Formula, Space group, System, expt., Method, Volume per atom [Å³/atom]
Cd5HgS3Te3, Pm, -, -, revPBE+D3(BJ), 29.3
full-Heusler SnHgBa2, -, -, -, r2SCAN meta-GGA, 37.6
hexagonal niobium dihydride, P63mc, -, NbH2 (Fm-3m): volume = 7.92 Å³/atom (diffraction), r2SCAN meta-GGA, 7.8
trigonal lithium metatitanate, P3112, -, Li2TiO3 (C2/c): volume = 8.86 Å³/atom (diffraction), r2SCAN meta-GGA, 8.5
rutile GeO2, P42/mnm, -, volume = 9.23 Å³/atom (diffraction), DFT (PBEsol), 9.4
trigonal Sn4NdSb4, P-3m1, -, -, DFT (PBEsol), 29.7
monoclinic ZrBrCl, P21/m, -, -, HSEsol, 25.3
LaSI, P21/c, -, -, r²SCAN+rVV10, 31.8
A15 trivanadium silicide, -, -, volume = 13.30 Å³/atom (diffraction), DFT-LDA, 12.2
rhombohedral ordered InP0.5As0.5, R-3m, -, -, DFT-LDA, 21.0
RbMn3AlO8, R-3m, -, -, r²SCAN+rVV10, 14.4
fcc scandium(II) hydride, -, -, volume = 9.12 Å³/atom (diffraction), r2SCAN meta-GGA, 9.0
γ-lithium beryllium silicate, -, -, Li2BeSiO4 (Pc): volume = 8.88 Å³/atom (diffraction), r2SCAN meta-GGA, 9.0
cubic sodium antimony hexafluoride, Fm-3m, under uniaxial strain of -1.5% in the [111] direction, unstrained NaSbF6 (Fm-3m): volume = 17.13 Å³/atom (diffraction), PET-OMat-S (machine-learned potential), 18.9
triclinic ordered Al0.5In0.5Se, P1, -, -, r²SCAN+D4, 26.9
cubic TiTa3C4, Pm-3m, -, -, PET-OMAD-S (machine-learned potential), 10.7
monoclinic FeCa4O5, C2/m, -, -, r²SCAN+U, 13.0
hexagonal PtSrSb, P-6m2, -, -, DFT (PBEsol), 26.2
tetragonal MgLa2H4O2, I4/mmm, -, -, r2SCAN meta-GGA, 14.4
orthorhombic Ni4FeLa, Cmmm, -, -, DFT (PBE), 14.7
CsCl-type KH, Pm-3m, -, KH (Fm-3m): volume = 23.15 Å³/atom (diffraction), rev-vdW-DF2, 18.9
hexagonal SnHgYb, P63mc, -, -, r2SCAN meta-GGA, 25.7
WSSe, P-3m1, -, -, vdW-DF-cx, 19.3
SrMg3O4, Pm-3m, -, -, PBEsol+D3(BJ), 11.7
hexagonal ordered WSe0.5S1.5, P-6m2, -, -, r²SCAN+D4, 18.8
Na2UO4, Cmmm, -, Na2UO4 (Pccn): volume = 14.49 Å³/atom (diffraction), r²SCAN+rVV10, 15.8
Sr3BrCl2F3, C2/m, -, -, DFT (PBE), 21.2
Janus SnSSe, P3m1, -, -, PBE+D3(BJ), 24.0
cubic ordered ZnTe0.75S0.25, P-43m, -, -, PET-MAD-S 1.6 (machine-learned potential), 26.1
rock-salt LaTe, Fm-3m, -4.5% biaxial strain in the (111) plane, unstrained LaTe (Fm-3m): volume = 33.32 Å³/atom (diffraction), DFT (PBEsol), 31.9
Ruddlesden-Popper Ba2SnO4, I4/mmm, -, volume = 16.17 Å³/atom (diffraction), PET-MAD-S 1.6 (machine-learned potential), 16.4
antifluorite dilithium telluride, Fm-3m, -, volume = 22.93 Å³/atom (diffraction), DFT (PBEsol), 22.3